According to DFT-r2SCAN, RuSc2GeSi [C2/m] has an unscreened Drude plasma frequency ħω_p of 2.07 eV, a minimum unscreened plasma energy over polarizations of 1.64 eV, a lowest-energy plasmon of 17.65 eV, a solar absorptance αs (opaque) of 51 %, a T_vis of a 10 nm film of 28 % and a spectral width of the indefinite-permittivity range of 0.00 eV.
At the DFT-r2SCAN level, Y3Ir5B2 [P4/mbm] shows an unscreened Drude plasma frequency ħω_p of 3.16 eV, a minimum unscreened plasma energy over polarizations of 2.67 eV, a lowest-energy plasmon of 13.12 eV, a LSPR quality factor −ε′/ε″ (λ = 633 nm) of 0.04, a solar absorptance αs (opaque) of 44 % and a T_vis of a 10 nm film of 25 %.
According to DFT-r2SCAN, PdPt6Sn intermetallic [P4/mmm] has an unscreened Drude plasma frequency ħω_p of 5.18 eV, a minimum unscreened plasma energy over polarizations of 5.09 eV, a lowest-energy plasmon of 23.74 eV, a LSPR quality factor −ε′/ε″ (λ = 633 nm) of 0.34, a solar absorptance αs (opaque) of 31 % and a T_vis of a 10 nm film of 19 %.
According to DFT-r2SCAN, PdPtBi2 intermetallic [P-3m1] has an unscreened Drude plasma frequency ħω_p of 6.83 eV, a minimum unscreened plasma energy over polarizations of 5.99 eV, a lowest-energy plasmon of 13.59 eV, a LSPR quality factor −ε′/ε″ (λ = 633 nm) of 0.86, a solar absorptance αs (opaque) of 28 % and a T_vis of a 10 nm film of 26 %.
At the DFT-r2SCAN level, lanthanum tantalum iridium silicide (La2TaIr3Si4) [P-4m2] shows an unscreened Drude plasma frequency ħω_p of 3.46 eV, a minimum unscreened plasma energy over polarizations of 2.32 eV, a lowest-energy plasmon of 16.23 eV, a solar absorptance αs (opaque) of 46 %, a T_vis of a 10 nm film of 30 % and a spectral width of the indefinite-permittivity range of 0.00 eV.
At the DFT-r2SCAN level, strontium zinc fluoride (Sr4Zn6F19) [I23] shows an unscreened Drude plasma frequency ħω_p of 2.03 eV, a lowest-energy plasmon of 1.34 eV, an onset of interband transitions of 9.30 eV, a width Δ(ħω) of the transparency band above the plasmon of 7.96 eV, a solar absorptance αs (opaque) of 79 % and a T_vis of a 10 nm film of 99 %.
At the DFT-r2SCAN level, CaY3Ir8 intermetallic [R3m] shows an unscreened Drude plasma frequency ħω_p of 3.02 eV, a lowest-energy plasmon of 12.63 eV, a LSPR quality factor −ε′/ε″ (λ = 633 nm) of 0.38, a solar absorptance αs (opaque) of 33 %, a T_vis of a 10 nm film of 13 % and a spectral width of the indefinite-permittivity range of 0.00 eV.
At the DFT-r2SCAN level, Sc2SiSe [Cmcm] shows an unscreened Drude plasma frequency ħω_p of 3.00 eV, a minimum unscreened plasma energy over polarizations of 2.04 eV, a lowest-energy plasmon of 17.71 eV, a solar absorptance αs (opaque) of 56 %, a T_vis of a 10 nm film of 40 % and a spectral width of the indefinite-permittivity range of 0.00 eV.
At the DFT-r2SCAN level, Ba3In4Sn2 intermetallic [C2/m] shows an unscreened Drude plasma frequency ħω_p of 2.03 eV, a minimum unscreened plasma energy over polarizations of 1.69 eV, a lowest-energy plasmon of 10.12 eV, a solar absorptance αs (opaque) of 53 %, a T_vis of a 10 nm film of 27 % and a spectral width of the indefinite-permittivity range of 0.00 eV.
According to DFT-r2SCAN, CrGeON [P4/mmm] has an unscreened Drude plasma frequency ħω_p of 5.95 eV, a minimum unscreened plasma energy over polarizations of 2.53 eV, a lowest-energy plasmon of 12.52 eV, a LSPR quality factor −ε′/ε″ (λ = 633 nm) of 1.3 and a solar absorptance αs (opaque) of 41 %.
At the DFT-r2SCAN level, Ga4Al3 intermetallic [P63/m] shows an unscreened Drude plasma frequency ħω_p of 6.45 eV, a minimum unscreened plasma energy over polarizations of 5.11 eV, a lowest-energy plasmon of 14.05 eV, a LSPR quality factor −ε′/ε″ (λ = 633 nm) of 1.7, a solar absorptance αs (opaque) of 15 % and a T_vis of a 10 nm film of 10 %.
At the DFT-r2SCAN level, magnesium titanium tantalum nitride (Mg3Ti2TaN6) [C2/m] shows an unscreened Drude plasma frequency ħω_p of 3.50 eV, a minimum unscreened plasma energy over polarizations of 2.69 eV, a lowest-energy plasmon of 1.29 eV, a width Δ(ħω) of the transparency band above the plasmon of 0.84 eV, a solar absorptance αs (opaque) of 66 % and a T_vis of a 10 nm film of 69 %.
According to DFT-r2SCAN, Co3Zn2 intermetallic [R-3m] has an unscreened Drude plasma frequency ħω_p of 4.33 eV, a lowest-energy plasmon of 13.49 eV, a LSPR quality factor −ε′/ε″ (λ = 633 nm) of 0.22, a solar absorptance αs (opaque) of 35 %, a T_vis of a 10 nm film of 18 % and a spectral width of the indefinite-permittivity range of 0.00 eV.
According to DFT-r2SCAN, Fe3Co5 [Im-3m] has an unscreened Drude plasma frequency ħω_p of 7.50 eV, a lowest-energy plasmon of 8.81 eV, a LSPR quality factor −ε′/ε″ (λ = 633 nm) of 0.03, a solar absorptance αs (opaque) of 35 %, a T_vis of a 10 nm film of 25 % and a mean imaginary dielectric constant ε₂ due to interband transitions at wavelengths of 800 to 2500 nm of 15.
According to DFT-r2SCAN, Fe2Co3Al intermetallic [Cmmm] has an unscreened Drude plasma frequency ħω_p of 5.58 eV, a minimum unscreened plasma energy over polarizations of 5.40 eV, a lowest-energy plasmon of 17.44 eV, a solar absorptance αs (opaque) of 42 %, a T_vis of a 10 nm film of 20 % and a spectral width of the indefinite-permittivity range of 0.00 eV.
At the r2SCAN+rVV10 level, PtBi4 intermetallic [I41/a] shows an unscreened Drude plasma frequency ħω_p of 3.72 eV, a lowest-energy plasmon of 14.88 eV, a LSPR quality factor −ε′/ε″ (λ = 633 nm) of 0.33, a solar absorptance αs (opaque) of 33 %, a T_vis of a 10 nm film of 18 % and a spectral width of the indefinite-permittivity range of 0.00 eV.
According to DFT-r2SCAN, Lu2Ni3B6 [Cmmm] has an unscreened Drude plasma frequency ħω_p of 3.42 eV, a minimum unscreened plasma energy over polarizations of 2.79 eV, a lowest-energy plasmon of 19.53 eV, a LSPR quality factor −ε′/ε″ (λ = 633 nm) of 0.24, a solar absorptance αs (opaque) of 43 % and a T_vis of a 10 nm film of 28 %.
At the DFT-r2SCAN level, Ni3InGa2 [P6/mmm] shows an unscreened Drude plasma frequency ħω_p of 5.51 eV, a minimum unscreened plasma energy over polarizations of 3.27 eV, a lowest-energy plasmon of 14.02 eV, a LSPR quality factor −ε′/ε″ (λ = 633 nm) of 0.58, a solar absorptance αs (opaque) of 36 % and a T_vis of a 10 nm film of 33 %.
According to r2SCAN+rVV10, In2Bi intermetallic [I4/mmm] has an unscreened Drude plasma frequency ħω_p of 8.71 eV, a minimum unscreened plasma energy over polarizations of 8.30 eV, a lowest-energy plasmon of 11.39 eV, a LSPR quality factor −ε′/ε″ (λ = 633 nm) of 1.1, a solar absorptance αs (opaque) of 18 % and a T_vis of a 10 nm film of 15 %.
According to DFT-r2SCAN, strontium magnesium platinum germanide (SrMgPt2Ge2) [P-3m1] has an unscreened Drude plasma frequency ħω_p of 5.45 eV, a minimum unscreened plasma energy over polarizations of 1.97 eV, a lowest-energy plasmon of 14.70 eV, a LSPR quality factor −ε′/ε″ (λ = 633 nm) of 0.47 and a solar absorptance αs (opaque) of 42 %.
According to DFT-r2SCAN, nickel has an unscreened Drude plasma frequency ħω_p of 7.79 eV, a lowest-energy plasmon of 5.11 eV, a LSPR quality factor −ε′/ε″ (λ = 633 nm) of 0.58, a solar absorptance αs (opaque) of 26 %, a T_vis of a 10 nm film of 17 % and a mean imaginary dielectric constant ε₂ due to interband transitions at wavelengths of 800 to 2500 nm of 29. Measurements on it find a plasma energy of 4.88 eV (Drude fit by eye to infrared optical constants).
According to DFT-r2SCAN, USbS [P4/nmm] has an unscreened Drude plasma frequency ħω_p of 4.18 eV, a minimum unscreened plasma energy over polarizations of 0.61 eV, a lowest-energy plasmon of 16.56 eV, a solar absorptance αs (opaque) of 50 % and a spectral width of the indefinite-permittivity range of 0.61 eV.
According to DFT-r2SCAN, iron ruthenium silicide (FeRuSi2) [P4/mmm] has an unscreened Drude plasma frequency ħω_p of 4.38 eV, a lowest-energy plasmon of 23.96 eV, a solar absorptance αs (opaque) of 50 %, a T_vis of a 10 nm film of 28 % and a mean imaginary dielectric constant ε₂ due to interband transitions at wavelengths of 800 to 2500 nm of 22.
According to DFT-r2SCAN, rhodium boride (Rh3B) [Imm2] has an unscreened Drude plasma frequency ħω_p of 5.24 eV, a minimum unscreened plasma energy over polarizations of 4.18 eV, a lowest-energy plasmon of 12.88 eV, a LSPR quality factor −ε′/ε″ (λ = 633 nm) of 0.45, a solar absorptance αs (opaque) of 27 % and a T_vis of a 10 nm film of 16 %.